At the r2SCAN+rVV10 level, AgHgSbSe3 [Cmc21] shows a mass density of 7.06 g/cm^3 and a cohesive energy of the solid of 2.63 eV/atom.
At the PBE level, Zn3NiO4 [Pm-3m] shows a mass density of 6.68 g/cm^3, an E_hull (compound itself excluded from the hull) of 173 meV per atom and a cohesive energy of the solid of 3.68 eV/atom.
At the PBEsol level, CdHgZnTe3 [P3m1] (on the lattice of MgHgZnTe3) shows an average nearest-neighbor distance of 2.717 Å and a mean bond length between the Cd site and its 4 nearest neighbours of 2.781 Å.
At the r2SCAN level, UZr2TaN4 [R3m] (remark: the magnetic order is undecided) shows a largest local moment of 1.52 μB, a Js of 0.00 T, a Fermi-level spin polarization magnitude of 0.0 % and a magnetic energy difference ΔE = E_other − EFM (lowest-energy other order) of -3.5 meV per magnetic atom.
According to PBE, Cr2GeC MAX phase has a mass density of 6.94 g/cm^3, an E_hull (compound itself excluded from the hull) of 0 meV per atom, a cohesive energy of the solid of 5.05 eV/atom and a density of states at the Fermi level of 0.58 per eV per atom. In experiments on Cr2GeC (P63/mmc), the density is 6.9 g/cm³ (211 MAX phase).
According to PBEsol, AcB6 [Pm-3m] has a formation enthalpy of -0.55 eV/atom.
According to PBEsol, PbHgF6 [I4122] has a total magnetic moment per atom of 0.00 Bohr magnetons per atom.
At the PBEsol level, Nb2C [P-3m1] shows a V/N of 13.8 Å^3/atom.
According to r2SCAN, NiPtCuAl [Pmmm] has a V/N of 12.6 Å^3/atom.
According to PBEsol, Th3Be2Si3H [P-62m] has an electrical resistivity of a square nanowire 8 nm wide at 300 K of 84.3 μΩ-cm.
At the PBEsol level, YZnSn [P6_3/mmc] shows a V/N of 21.7 Å^3/atom.
At the PBEsol level, the (110) facet of γ-TiAl [P4/mmm] (12.0 Å film) shows a density of states within about 0.2 eV of the Fermi energy of 0.949 states/eV per atom.
According to r2SCAN, a neutral Mg vacancy in orthorhombic MgSiN2 [Pna21] (32-atom cell) has a M_tot per cell of 2 μB.
According to r2SCAN+rVV10, B2 MgTl [Pm-3m] has a V/N of 23.5 Å^3/atom. In experiments on it, the volume is 23.88 Å³/atom (diffraction).
At the r2SCAN level, Na5AuBi2 [C2/m] shows a formation enthalpy of -0.47 eV/atom.
At the B3LYP level, HfSi2O6 [C2] shows a calculated smallest direct gap of 7.361 eV.
According to PBEsol, MgZn3F8 [Immm] has a calculated band gap of 3.94 eV.
According to a learned potential, quasi-harmonic to first order, on a structure that the potential relaxed and DFT didn't, NaAgTe [P4/nmm] has a mean linear thermal expansivity at 300 K calculated with a machine-learned force field (MLFF) of 29.7 ppm/°C, a MLIP-predicted mode-averaged Gruneisen parameter at T = 300 K of 1.81, a thermal pressure coefficient αK_T at 300 K (MLIP) of 2.93 MPa/K, a linear thermal expansion coefficient along the a axis at 300 K from a machine-learning potential of 38.0 ppm/°C, a linear thermal expansivity parallel to b at T = 300 K (machine-learned force field) of 38.0 ppm/°C and an axial thermal expansivity (1/c)(dc/dT) at 300 K from an ML potential of 13.0 ppm/°C.
At the r2SCAN level, WNb [Pm-3m] shows a formation enthalpy of -0.03 eV/atom.
According to r2SCAN, Nd3Cu4Sn4 [Immm] has a V/N of 21.8 Å^3/atom.
At the PBEsol level, BaGaSnH [P3m1] shows an elastic stiffness coefficient c33 of 49.20 GPa, an elastic stiffness coefficient c44 of 35.16 GPa, a Voigt-Reuss-Hill Poisson ratio ν_VRH of 0.194, an isotropic aggregate VP of 3.819 km/s, a S-wave velocity of the polycrystalline material of 2.354 km/s and a θD^el of 271.4 K.
At the LDA against the same mixture level, Li2AgBi [F-43m] (compare: mixture) shows a LDA energy relative to the mixture of competing phases of 13 meV per atom.
At the PET-OMat-S+D3(BJ) (machine-learned potential) level, In2SeS [P3m1] shows a G_VRH of 15.69 GPa, a Hill-averaged Young's modulus of 39.99 GPa, an elastic stiffness coefficient c11 of 71.00 GPa, an elastic stiffness coefficient c12 of 24.21 GPa, an elastic stiffness coefficient c13 of 14.65 GPa and an elastic stiffness coefficient c33 of 35.61 GPa.
At the r2SCAN+U level, Ni9O10 [P-1] shows a calculated smallest direct gap of 0.77 eV.
At the r2SCAN level, PbCuScS3 [Cmcm] shows a formation enthalpy of -1.22 eV/atom.
According to r2SCAN, a crystal of GaAs with beryllium doping of 10^16.4 per cm³, thermally annealed at 400 °C following 500 °C growth at anion share 0.5 under hydrogen at 10^−1 bar has a log10 p (cm^-3) of 16.39 and a chemical-potential supersaturation of -1.13 eV.
At the r2SCAN+rVV10, for the best-conducting or the mean polarisation level, Cs2BH4 [P3m1] shows a threshold energy for interband transitions to give ε″ = 1 (most conductive or averaged polarisation) of 6.64 eV and a lowest plasmon energy (best-conducting or mean polarization) of 1.65 eV.
According to PBE, fluorite-type BaF2 (at 5 GPa) has an electron effective mass of 0.48 m0.
At the PBE level, NaBaPO4 [I-4] shows a calculated smallest direct gap of 4.86 eV.
At the r2SCAN level, La2IrI [R-3m] shows a ρ(300 K) for 8 nm × 8 nm wire from r2SCAN of 78.0 μΩ-cm.
According to PBEsol, w-BN [P6_3mc] (-2% biaxial strain in the (10-10) plane) has a softest optical mode frequency at q = 0 (negative if unstable) of 468.3 cm⁻¹, an orientation-averaged phonon thermal conductivity at 300 K of 867.7 W/mK, a 300 K lattice thermal conductivity (LTC) transverse to the c axis of 883.1 W/mK, a c-axis component of the lattice thermal conductivity tensor at 300 K of 836.9 W/mK and an isotopically pure lattice thermal conductivity κ_pure at 300 K, averaged over x, y and z of 1550 W/mK. As measured, unstrained BN (cubic, F-43m) has a thermal conductivity of 749 W/(m K) (300 K). As measured, unstrained BN (hexagonal (α-BN), P63/mmc) has a thermal conductivity of 2.9 W/(m K) (along c). As measured, unstrained BN (phase not stated) has a thermal conductivity of 390 W/(m K) (polycrystal, in the basal plane, 300 K, pyrolytic, 4.4% porosity).
At the HSE06 with spin-orbit coupling level, tungstenite (WS2) [P6_3/mmc] shows an Eg (HSE06+SOC) of 1.51 eV, a valence-band-edge spin splitting calculated with HSE06 of 0.000 meV, a HSE06 Rashba coefficient αR at the VBM of 0.00 eV Å, a HSE06 spin splitting at the conduction band minimum of 0.000 meV, a HSE06 Rashba coefficient αR at the CBM of 0.00 eV Å and a ΔE_valley (VBM, HSE06) of 0.000 meV. In experiments on WS2 (P63/mmc), the band gap is 1.3 eV (2H, bulk).